As measured, UPtGa (P-62m) has a saturation moment per atom of 0.4 μB (Fe2P type, polycrystal, 4.2 K, spontaneous moment). r²SCAN predicts that UPtGa in P-62m has a net magnetization of 0.00 μB per atom.
r²SCAN gives HfNi9Al2 in P4/mmm a shortest Ni–Al bond length of 2.48 Å, a closest Ni–Ni contact distance of 2.48 Å and a shortest Hf–Ni bond length of 2.55 Å.
HSE gives PbFCl-type ZrOS an ion-clamped dielectric constant of 8.53, a refractive index of 2.92, a Δn of 0.083, an optical reflectivity at photon energies below Eg of 0.240 and an electronic polarizability αe of 7.06 Å³ per formula unit.
HSE gives the (13-3) Zn3SeS2 surface in Cc (top layer Zn3SeS2, then Zn3SeS2, from the bulk band edges) a CBM depth below vacuum of 3.58 eV.
r2SCAN+rVV10 gives Ra6TeS5 in C2/m a computed band gap of 2.44 eV.
r2SCAN+U predicts that LiMnO(AsO4) in P-1 (T/K = 600) has a frequency at which the normalised accumulated lattice thermal conductivity for 100 nm crystallites reaches 50% of 97 cm^-1 and a frequency at which the normalised accumulated lattice thermal conductivity for 100 nm crystallites reaches 90% of 520 cm^-1.
HSEsol gives AgBiW2O8 in P-1 a computed minimum vertical band gap of 2.974 eV, a harmonic mean of the directional hole effective masses of 1.617 mₑ, an isotropic shear modulus μ (Hill approximation) of 42.96 GPa, an isotropic Young's modulus in the Voigt–Reuss–Hill (VRH) scheme of 111.9 GPa, a Poisson's ratio (Voigt–Reuss–Hill average) of 0.302 and an aggregate compressional wave velocity VP of 4.235 km/s.
r²SCAN predicts that Y2Mg in Cmcm has an enthalpy of formation of -0.07 eV per atom.
r²SCAN predicts that Fe2Pd6Cu in Fmmm has a plasma frequency ωp of 5.55 eV, an rms Fermi velocity ⟨v_F²⟩^(1/2) of 5.42 ×10⁵ m/s, a bulk resistivity × electron mean free path of 11.8 ×10⁻¹⁶ Ω m², a minimum plasma frequency of 5.47 eV, a largest principal plasma frequency of 5.59 eV and a figure of merit ρλ along the optimal transport axis of 10.6 ×10⁻¹⁶ Ω m².
r²SCAN predicts that Ba5Ta2O9(O2) in C2/c has an E above hull of 0.0 meV per atom, an E_coh of 6.23 eV per atom, a crystal density of 6.95 g/cm3 and a spin-orbit-corrected formation energy per atom of -3.047 eV per atom.
Measurements on Na5AlO4 (Pbca) find a volume of 13.29 Å³/atom (diffraction). r²SCAN gives Na5AlO4 in Pmmn a V/N of 13.6 Å3/atom.
r²SCAN predicts that TaRh2Cu in P4/mmm has a shear modulus of elasticity of 112 GPa, a Young's modulus of 292 GPa, a Poisson's ratio (μ) of 0.31, a crystal density of 13.3 g/cm3, a bulk modulus −V(∂P/∂V) of 250 GPa and a universal anisotropy index A^U of 0.51.
r2SCAN+rVV10 gives KUTiTe5 in Pmma an absolute value of the nuclear quadrupole coupling constant of titanium of 17.1 MHz and a maximum titanium nuclear quadrupole resonance (NQR) frequency of 3.66 MHz.
r2SCAN+rVV10 gives TlSrBr3 in P21/m a splitting of the top two valence bands of 0.03 eV.
r2SCAN+U predicts that LaCu3Fe4O12 in Im-3 (T/K = 300) has a lattice contribution to thermal conductivity in the isotopically pure limit of 14 W/mK, a ρc_v of 3.12 MJ/(m³ K), a heat-capacity-weighted phonon–phonon linewidth in per cent of frequency of 1.3 and a cubic force at classical thermal amplitudes (% of harmonic) of 14.
r2SCAN+rVV10 gives NiRh3Se8 in C2/m a computed band gap of 0.00 eV.